Calculated properties

| compound | symmetry | theory | remark | result | experiment |
|---|---|---|---|---|---|
| HfSnO4 | I-4m2, No. 119 | DFT-r2SCAN | - | isochoric heat capacity (50 K) 16.8 J/(mol K); isochoric heat capacity (100 K) 47.4 J/(mol K); isochoric heat capacity (200 K) 89.4 J/(mol K); isochoric heat capacity (298 K) 112.8 J/(mol K); isochoric heat capacity (600 K) 138.0 J/(mol K); isochoric heat capacity (1000 K) 145.2 J/(mol K) | - |
| BiScO4 | P2/c, No. 13 | r²SCAN, harmonic | - | ratio of the lowest phonon gap's upper edge to its lower (1 if there is no gap) by r2SCAN 1; zero-point energy by r2SCAN 64.6 meV per atom; vibrational entropy at 298 K by r2SCAN 115.2 J/(mol K) | - |
| β-zirconium nitride bromide (ZrNBr) | - | r²SCAN+rVV10 | - | vibrational entropy (50 K) 5.7 J/(mol K); vibrational entropy (100 K) 21.9 J/(mol K); vibrational entropy (200 K) 51.3 J/(mol K); vibrational entropy (298 K) 74.1 J/(mol K); vibrational entropy (600 K) 120.6 J/(mol K); vibrational entropy (1000 K) 157.5 J/(mol K) | - |
| TiTaC2 | P4/mmm, No. 123 | DFT-r2SCAN | - | volume at 300 K 10.75 Å³/atom; density at 300 K 9.76 g/cm³; static bulk modulus 304 GPa; bulk modulus at 0 K 298 GPa; bulk modulus at 300 K 295 GPa; heat capacity at constant pressure at 300 K 72.8 J/(mol K) | - |
| Hf2VIr3 | R-3m | DFT-r2SCAN | - | energy above hull 37 meV/atom; cohesive energy 7.33 eV/atom; states at Fermi level 0.78 per eV per atom; unenhanced Sommerfeld coefficient 11.04 mJ/(mol K²); density 16.71 g/cm³; formation energy with spin-orbit coupling -0.882 eV/atom | - |
| TaCo4Ga3 | I4/mmm | DFT-r2SCAN | - | energy above hull 15 meV/atom; cohesive energy 4.69 eV/atom; states at Fermi level 0.27 per eV per atom; unenhanced Sommerfeld coefficient 5.12 mJ/(mol K²); density 10.56 g/cm³; formation energy with spin-orbit coupling -0.266 eV/atom | - |
| MnWC2 | P63/mmc, No. 194 | PBEsol+DMFT | - | electronic heat capacity coefficient γ 8.012 mJ/(mol K²) | - |
| NdPdSn | Pnma | DFT-r2SCAN | 4f levels left out | energy above hull 0.0 meV/atom; states at Fermi level 0.62 per eV per atom; unenhanced Sommerfeld coefficient 4.35 mJ/(mol K²); density 8.70 g/cm³; formation energy with spin-orbit coupling -0.963 eV/atom | - |
| MnRu2Ga3 | P-3m1, No. 164 | r²SCAN, harmonic, at constant volume | - | harmonic heat capacity at 298 K by r2SCAN 140.4 J/(mol K) | - |
| In5P3As2 | Imm2, No. 44 | PET-OMAD-S (machine-learned potential) | - | lowest optical phonon at the zone centre (negative if imaginary) 47.01 cm⁻¹; mean linear thermal expansion coefficient at 300 K 4.058 10⁻⁶/K; mean Grüneisen parameter at 300 K 0.505; heat capacity at constant pressure at 300 K 231.4 J/(mol K); entropy at 298.15 K 352.8 J/(mol K) | - |
| MoCoNi3 | Cm, No. 8 | PBEsol+DMFT | - | electronic heat capacity coefficient γ 19.195 mJ/(mol K²) | - |
| AgCuCdGeSe4 | I-4, No. 82 | r²SCAN+rVV10 | - | vibrational entropy (50 K) 61.6 J/(mol K); vibrational entropy (100 K) 139.2 J/(mol K); vibrational entropy (200 K) 252.8 J/(mol K); vibrational entropy (298 K) 327.2 J/(mol K); vibrational entropy (600 K) 464.0 J/(mol K); vibrational entropy (1000 K) 564.8 J/(mol K) | - |
| Cu2CrSe4 | P-42m | PBEsol+DMFT | - | electronic heat capacity coefficient γ 1.883 mJ/(mol K²) | - |
| zinc-blende boron monophosphide (BP) | - | DFT-r2SCAN | - | volume at 300 K 11.79 Å³/atom; density at 300 K 2.94 g/cm³; static bulk modulus 170 GPa; bulk modulus at 0 K 165 GPa; bulk modulus at 300 K 165 GPa; heat capacity at constant pressure at 300 K 29.2 J/(mol K) | volume = 11.68 Å³/atom (diffraction), density = 2.9 g/cm³ (sphalerite, low-temperature form), bulk modulus = 165 GPa (cubic), heat capacity = 7.5 cal/(mol K) (zincblende) |
| Hf6NiIr5 | Immm | DFT-r2SCAN | - | energy above hull 81 meV/atom; cohesive energy 7.42 eV/atom; states at Fermi level 0.57 per eV per atom; unenhanced Sommerfeld coefficient 16.1 mJ/(mol K²); density 16.86 g/cm³; formation energy with spin-orbit coupling -0.885 eV/atom | - |
| Zr6ZnTe2 | P-62m | DFT-r2SCAN | - | energy above hull 0.0 meV/atom; cohesive energy 5.08 eV/atom; states at Fermi level 0.41 per eV per atom; unenhanced Sommerfeld coefficient 8.64 mJ/(mol K²); density 7.34 g/cm³; formation energy with spin-orbit coupling -0.611 eV/atom | - |